DFT results

CaScHfIr2 (space group #119) by r²SCAN -> reflectivity (450 nm) 44 %, reflectivity (550 nm) 48 %, reflectivity (633 nm) 47 %, reflectivity (650 nm) 47 %
Mg2Pd2Sn (space group #71) by r²SCAN -> interband imaginary permittivity ε″ at 0.5 eV 28, interband imaginary permittivity ε″ at 0.75 eV 43, interband imaginary permittivity ε″ at 1 eV 25, interband imaginary permittivity ε″ at 1.25 eV 15, interband imaginary permittivity ε″ at 1.5 eV 13, interband imaginary permittivity ε″ at 2 eV 9.2
Ti2AgAl (space group #123) by r²SCAN -> interband imaginary permittivity ε″ at 3 eV 12, interband imaginary permittivity ε″ at 5 eV 6.2
NbSbO4 (space group Pc) by r2SCANh, of the electrons alone, at long wavelengths -> optical birefringence 0.184, RI 2.331 [expt.: NbSbO4 (stibiocolumbite, Pna21): refractive index 2.42 (at 589 nm, least principal value)]
NiZrTe2 (space group #64) by r2SCAN+rVV10 -> resistivity × MFP, worst axis 147 ×10⁻¹⁶ Ω m²
Ta3Ir4Ti (space group P4/mmm) by r²SCAN -> enthalpy of formation -0.73 eV atom⁻¹
Ca5Sn2As6 (space group #55), Ca_i migration, ion charge: 2, path: the easiest by HSE06 on a learned potential's paths -> migration energy 0.75 eV
PtGeF6 (space group #12) by r2SCAN and r2SCAN+rVV10 -> optical dielectric constant 2.66, ε_ionic 2.31, RI 1.63, optical birefringence 0.144, reflectivity below the band gap 0.057, clamped-ion polarisability 8.65 Å³ per formula unit
Hf0.25V0.75N (space group #225), random alloy by r²SCAN -> average first-neighbour Hf–N interatomic distance 2.17 Å, average first-neighbour V–N interatomic distance 2.14 Å
Rb2CeErSe4 (space group #10) by HSE06 (remark: 4f levels left out) -> computed minimum direct band gap 2.85 eV
La4RhSn2 (space group #11) by r²SCAN -> La 5d projected DOS at the Fermi level (states/eV per La atom) 0.49, La 4f projected DOS at the Fermi level (states/eV per La atom) 0.054, Rh 4d projected DOS at the Fermi level (states/eV per Rh atom) 0.15, Sn 5s projected DOS at the Fermi level (states/eV per Sn atom) 0.009, Sn 5p projected DOS at the Fermi level (states/eV per Sn atom) 0.17
KNp(AsO4)2 (space group #12) by r²SCAN -> m_e* along b 2.2 m_e, m_e* at 18° from the (100) plane normal 15 m_e
Ba2V3O9 (space group #4), (001)-plane biaxial strain: +0.5% by PBEsol -> softest optical mode frequency at q = 0 (negative if unstable) 49.75 1/cm
Li3YSc2S3Te3 (space group #157) by PBEsol -> softest optical mode frequency at q = 0 (negative if unstable) 58.59 1/cm
Mg2CdS3 (space group #43), sulfur-on-cadmium antisite, at the defect's most favorable μ limit by r2SCAN with HSE06 band edges -> formation energy ΔE_f with the Fermi level at the center of the bandgap 2.16 eV
Mg5Au4Bi (space group P4/mmm) by r²SCAN -> density of states at the Fermi level with spin-orbit coupling 0.30 per eV per atom
Ga2Sn2S5 (space group #33) by rev-vdW-DF2 -> volume 23.6 Å3/atom [expt.: volume 23.33 Å³/atom (diffraction)]
Fe2GeSi (space group P4/mmm) by r²SCAN -> minimum iron–silicon bond distance d_min 2.39 Å, minimum iron–germanium bond distance d_min 2.45 Å
Ag2MnSiS3Se (space group #8) by PBEsol -> net magnetic moment μ 0.62 μB per atom
Lu2WO6 (space group #19) by r²SCAN -> Lu 5d electron count per atom (filled states) 1.1, centre of gravity of the occupied Lu 5d states with respect to the top of the valence band -2.87 eV, Lu 4f electron count per atom (filled states) 14, centre of gravity of the occupied Lu 4f states with respect to the top of the valence band -1.67 eV, W 5d electron count per atom (filled states) 3.0, centre of gravity of the occupied W 5d states with respect to the top of the valence band -4.33 eV
copper(II) molybdate-III by r²SCAN -> hole band mass in a direction inclined at 23° to [100] 1.9 m_e, hole effective mass at 16° from the c* axis 4.7 m_e, hole mass 23° off the (010) normal 9.7 m_e
CrVF6 (space group #148) by r2SCAN+U -> G 42.1 GPa, Young's modulus 93.1 GPa, transverse contraction ratio 0.11, crystal density 3.75 g cm⁻³, incompressibility K 34.0 GPa, universal anisotropy factor A_U 3.2
La0.5Bi0.5ScO3/KTaO3 on PbTiO3(001) by a dielectric-dependent hybrid with spin–orbit coupling (remark: this method failed a lab check: barrier for electrons) -> E_c(KTaO3) - E_c(La0.5Bi0.5ScO3) -1.084 eV
Mg5Rh3 (space group Cmmm) by r²SCAN -> enthalpy of formation -0.41 eV atom⁻¹
MnV3(PO4)6 (space group #1) by r2SCAN+U -> electron effective mass m* 3.50 m_e
EuNi5AsP2 (space group #63) by PBE+U -> net magnetic moment μ 0.78 μB per atom
ZnGaAlO4 (space group #74), electrons by r2SCAN with spin–orbit coupling -> absolute Seebeck coefficient S(T = 900 K) at doping level N = 1e+18 cm⁻³ -489 uV/K, absolute Seebeck coefficient S(T = 900 K) at doping level N = 1e+19 cm⁻³ -294 uV/K, absolute Seebeck coefficient S(T = 900 K) at doping level N = 1e+20 cm⁻³ -122 uV/K
TaW2CoB3 (space group #63), (010) surface plane by r²SCAN -> surface energy γ 3.60 J m-2
P-3m1 Hf2N2S(0001) on P42/nmc ZrO2(101) by r2SCAN+rVV10 -> interfacial work of separation 3.11 J m-2, d_min (film–substrate) 2.03 Å, potential step due to the interface dipole -0.04 eV
D0a NbNi3, (010)-plane biaxial strain: +1.6% by PET-OMat-S (machine-learned potential) -> softest optical mode frequency at q = 0 (negative if unstable) 121.5 1/cm
ScPd, (110) film, about 9 Å thick, with Y for the outermost Sc by PBEsol -> computed band gap 0.00 eV
Pr5Si2O8(SeO3)3F (space group #2), praseodymium vacancy, 2i site at (0.35, 0.47, 0.26) by r2SCAN with HSE06 band edges (remark: further charges may be stable) -> ZPL (e⁻ capture at q = -2) 3.36 eV, lattice relaxation energy for electron capture by the -2 charge state 1.28 eV, mean phonon energy E_ph for capture of an electron by the -2 charge state 65 meV, lower bound to the Huang-Rhys S factor for electron capture at a centre in charge state -2 19.6, classical electron capture barrier for charge state -2 0.85 eV, peak emission energy E_em for electron capture at charge -2 (if radiative) 2.08 eV